formula & symmetry & case & method & result \\
\hline
YPaV2O8 & I-4m2 & - & r2SCAN meta-GGA & minimum V–O interatomic distance 1.70 angstrom; minimum Pa–O interatomic distance 2.18 angstrom; minimum Y–O interatomic distance 2.29 angstrom \\
AuGeTe & Pca2_1 & - & r2SCAN meta-GGA & dip position in the reflection spectrum 480 nm; dip reflectivity R_dip 53 % \\
CuAl2Se3Br & Cm & on the lattice of CuAl2Se3I & r2SCAN meta-GGA & min. optical phonon freq. at Γ (imag. as negative) 49.29 1/cm; ε_∞ (isotropic average) 5.284; direction-averaged n(0) 2.299 \\
titanite-type CaAlSiO4F & - & - & a hybrid's calculation of manganese's light (HSE06 ΔSCF on r2SCAN+U's structure, scaled to measurement) & E_em(Mn²⁺) 1.998 eV \\
PbSO4 & Pnma & mobile holes (h⁺) & r2SCAN with spin–orbit coupling & Seebeck coefficient α for a doping density of 1e+18/cm³ at 600 K 783 μV/K; Seebeck coefficient α for a doping density of 1e+19/cm³ at 600 K 585 μV/K; Seebeck coefficient α for a doping density of 1e+20/cm³ at 600 K 387 μV/K; Seebeck coefficient α for a doping density of 1e+21/cm³ at 600 K 192 μV/K \\
Li2TiF6 & P42/mnm & - & r2SCAN meta-GGA & high-frequency dielectric constant 2.37; ionic dielectric constant 6.07; index of refraction (n) 1.54; n_max − n_min 0.022; reflectance in the transparent region below the gap 0.045; electronic part of the polarisability (α_el) 7.12 Å³ per formula unit \\
ordered Zn0.2Cd0.8Se0.2Te0.8 & Imm2 & - & AM05 & V/N 32 Å³ per atom \\
Ag2HgGeTe2S2 & Fmm2 & - & r2SCAN+rVV10 & calculated E_g^SOC 0.00 eV \\